We ran r2SCAN meta-GGA on LiP₃S₂ (space group P3̄m1, No. 164) and found that its atomic volume is 16 Å³ per atom. When NiCaGeH (space group P4/nmm, No. 129) is calculated with r2SCAN meta-GGA, the atomic volume is 15 Å³ per atom. When it is measured, the volume is 15.52 Å³/atom (diffraction). We ran DFT-LDA on Sn₂Ni₃Ag₃ (space group P4̄m2, No. 115) and found that its atomic volume is 15 Å³ per atom. We ran DFT (PBEsol) on AlGaPSb (space group Pmm2, No. 25) and found that its atomic volume is 24 Å³ per atom. When zinc blende CuBr (at 2 GPa) is calculated with SevenNet-0 (machine-learned potential), the atomic volume is 22 Å³ per atom. Measurements on CuBr (F-43m) at ambient pressure find a volume of 23.03 Å³/atom (diffraction). When antifluorite K₂Te is calculated with DFT-LDA, the atomic volume is 41 Å³ per atom. Measurements on K2Te (Fm-3m) find a volume of 46.50 Å³/atom (diffraction). We ran rSCAN on alpha-MoB2 (space group P6/mmm) and found that its atomic volume is 9 Å³ per atom. When MoB2 (P6/mmm) is measured, the volume is 8.27 Å³/atom (diffraction). When InTm₂ (space group P6₃/mmc, No. 194) is calculated with r2SCAN meta-GGA, the atomic volume is 27 Å³ per atom. When it is measured, the volume is 26.58 Å³/atom (diffraction). We ran r2SCAN+U on Ga₂Fe₂Sr₄O₁₁ (space group Fmmm, No. 69) and found that its atomic volume is 12 Å³ per atom. When Li₂HPO₄ (space group P2₁, No. 4) is calculated with r2SCAN meta-GGA, the atomic volume is 10 Å³ per atom. We ran r2SCAN meta-GGA on Cs₄Ge₉ (space group I4mm, No. 107) and found that its atomic volume is 37 Å³ per atom. We ran r2SCAN meta-GGA on Os₃NaO₉ (space group P3̄m1, No. 164) and found that its atomic volume is 12 Å³ per atom. We ran DFT (PBE) on W and found that its atomic volume is 16 Å³ per atom. Experiment gives it a volume of 15.85 Å³/atom (298 K, diffraction). We ran r2SCAN meta-GGA on GaSiAsP2 (space group Pnma) and found that its atomic volume is 21 Å³ per atom. We ran r2SCAN+rVV10 on Sc7Ru6N2 (space group I4/mmm) and found that its atomic volume is 15 Å³ per atom. We ran r2SCAN meta-GGA on Pb₂AgRhTh₂ (space group P6₃mc, No. 186) and found that its atomic volume is 27 Å³ per atom.